Calculated properties

When unstrained CdSe (sphalerite, F-43m) is measured, the band gap is 1.7 eV (300 K, direct).
Q: What does DFT (LDA) give for zincblende CdSe [F-43m] (under uniaxial strain of -2.4% in the [001] direction, other dimensions fixed)?
A: The computed minimum vertical band gap is 0.574 eV.

Task: estimate the DFT-r2SCAN result for K4AuTlSn3 [Cc].
Answer: enthalpy of formation -0.3 eV atom⁻¹

Q: What does phonons alone in r2SCAN, at 300 K give for cubic HoHg [Pm-3m]?
A: The electron λ_mfp (300 K, r2SCAN) is 4.5 nm.

Task: estimate the DFT (LDA) result for tetragonal CaNi2P2 [I4/mmm] (at the lattice parameters of LaNi2P2).
Answer: electronic DOS in a window of about ±0.2 eV centered on the Fermi energy 0.455 states/eV per atom

Task: estimate the r2SCAN+U result for rhombohedral MnAl2TiO6 [R3].
Answer: atomic volume 10 A^3/atom

Experimentally, ErPO4 (I41/amd) has a formation enthalpy of -1985 kJ/mol (powder, 298 K, oxide-melt drop solution calorimetry).
Q: What does DFT-r2SCAN give for orthorhombic ErPO4 [Cmcm]?
A: The enthalpy of formation is -3.3 eV atom⁻¹.

Task: estimate the r2SCAN+rVV10 result for orthorhombic GeTe2 [Ibam].
Answer: mass density 5.25 g/cc, E_hull (compound itself excluded from the hull) 61 meV atom⁻¹, cohesive energy (E_coh) 3.01 eV atom⁻¹ and DOS(EF) 0.13 per eV per atom

Q: What does r2SCAN+D3(BJ) give for rocksalt KH?
A: The electron effective mass m* is 0.52 m₀.

Q: What does DFT-HSE06 give for trigonal Th3OsRhSb3 [P3m1]?
A: The computed lowest direct bandgap is 0.26 eV.

Task: estimate the DFT-PBE result for TiWO5 [Cc] (+2.4% biaxial strain in the (100) plane, other dimensions held) (remark: doubtful).
Answer: harmonic average of the effective mass of holes over crystal directions 2.777 m₀

Task: estimate the a learned potential, quasi-harmonic to first order, on a structure that the potential relaxed and DFT didn't result for Sc2Nb3Sn3B [P63/mcm].
Answer: average linear thermal expansion coefficient at 300 K (machine-learning potential) 11.7 ppm/°C, average Grüneisen parameter at 300 K from a machine-learning potential 1.99, (∂P/∂T)_V at 300 K from a machine-learned interatomic potential 4.10 MPa/K, lattice thermal expansion coefficient (1/a)(da/dT) at 300 K with an ML potential 5.9 ppm/°C, linear thermal expansion coefficient along the b axis at 300 K from a machine-learned potential 5.9 ppm/°C and thermal expansion coefficient along the c axis at 300 K from a machine-learned potential 23.1 ppm/°C

Task: estimate the DFT-HSE06 result for tetragonal RbInS2 [I-42d].
Answer: computed bandgap 2.9 eV

Q: What does DFT-PBE give for zinc-blende ZnS [F-43m] (+2.4% biaxial strain in the (001) plane)?
A: The lowest zone-centre optic mode frequency (negative when imaginary) is 251.9 cm-1.

In experiments on SiC (F-43m), the electron mass is 0.31 m_e (zincblende).
Task: estimate the DFT-PBEsol result for zincblende SiC.
Answer: electron effective mass m* 0.29 m₀

Q: What does PET-MAD-S 1.6 (machine-learned potential) give for tetragonal BiGaN2 [P-4m2]?
A: The enthalpy of formation is 0.4 eV atom⁻¹.

Task: estimate the PET-OMAD-S (machine-learned potential) result for tetragonal TiCuAl4 [I4/mmm].
Answer: enthalpy of formation 0.0 eV atom⁻¹

Task: estimate the DFT-r2SCAN result for tetragonal ZrFe4Ga4Al4 [I4/mmm].
Answer: enthalpy of formation -0.3 eV atom⁻¹

Task: estimate the DFT-HSE06 result for monoclinic NaGeSbO5 [C2/c].
Answer: computed bandgap 4.2 eV

Task: estimate the r2SCAN+U result for rhombohedral K2CaMnCl6 [R-3].
Answer: atomic volume 29 A^3/atom

Task: estimate the r2SCAN+rVV10 result for orthorhombic SrGa2Te4 [Cccm].
Answer: mass density 5.33 g/cc, E_hull (compound itself excluded from the hull) -20 meV atom⁻¹ and cohesive energy (E_coh) 3.45 eV atom⁻¹

In experiments on unstrained MgSiO3 (Pbca), the volume is 10.43 Å³/atom (diffraction).
Q: What does rigid-ion Morse (force field) give for MgSiO3 [C2/m] (+1.5% uniaxial strain along [010])?
A: The atomic volume is 10 A^3/atom.

Q: What does DFT-r2SCAN give for Sr2CaRuO6 [P21/c]?
A: The atomic volume is 14 A^3/atom.

When CuRhO2 (R-3m) is measured, the band gap is 1.9 eV (3-layer polytype, powder, absorption edge in diffuse reflectance).
Q: What does DFT (LDA) give for rhombohedral CuRhO2 [R-3m]?
A: The computed bandgap is 0.2 eV.

In experiments on TiO2 (P42/mnm), the band gap is 3.0 eV (rutile, bulk).
Q: What does DFT-HSE06 give for rutile (TiO2)?
A: The computed bandgap is 3.4 eV.

Q: What does PW91 give for tetragonal Zr2NiPdSn2 [P-4m2]?
A: The atomic volume is 21 A^3/atom.

Task: estimate the DFT-PBEsol result for trigonal GdYO3 [P3m1].
Answer: largest single-site spin moment (m_max) 6.774 μ_B

Q: What does G0W0 with spin-orbit coupling give for Mg2P2Se6 [R-3]?
A: The computed bandgap is 3.6 eV.

Task: estimate the r2SCAN+rVV10 result for trigonal Ca3SbBr6 [P-3m1].
Answer: enthalpy of formation -2.1 eV atom⁻¹

Measurements on MnFeO3 (bixbyite, Ia-3) find a density of 5.032 g/cm³ (X-ray).
Task: estimate the r2SCAN+U result for rhombohedral MnFeO3 [R-3].
Answer: mass density 5.15 g/cc and E_hull (compound itself excluded from the hull) 52 meV atom⁻¹

Q: What does DFT-r2SCAN give for hexagonal SrPdSb [P-6m2]?
A: The line resistivity at 8 nm linewidth and 300 K (square cross-section, r2SCAN) is 25.8 μΩ cm.

Q: What does r2SCAN+rVV10 with independent particles and HSE06's gap, at 250 nm give for monoclinic KB2PO6 [Cc] (gap: HSE06, wavelength: 250, thickness: 500)?
A: The refractive index at 250 nm (for photon energies below the direct gap) is 1.55 and the optical birefringence at λ = 250 nm (provided ħω is below the direct bandgap) is 0.044.

Task: estimate the Boltzmann equation in PET-MAD, on a structure that the potential relaxed and DFT didn't result for orthorhombic TlInAs6P8 [Pnma] (temperature: 300).
Answer: mean phonon thermal conductivity κph at 300 K from the Peierls-Boltzmann equation with a learned interatomic potential 1.32 W/mK, κL along the highest-κL direction (BTE, MLIP, 300 K) 2.83 W/mK, lowest directional lattice thermal conductivity at 300 K from the Boltzmann transport equation with a machine-learning interatomic potential 0.55 W/mK, lattice thermal conductivity anisotropy ratio κ_max/κ_min at 300 K (BTE, machine-learned potential) 5.11, direction-averaged LTC in the isotopically pure limit at 300 K (MLP-based phonon BTE) 1.32 W/mK and avg. phonon linewidth/frequency (300 K, BTE, ML potential) 1.3 %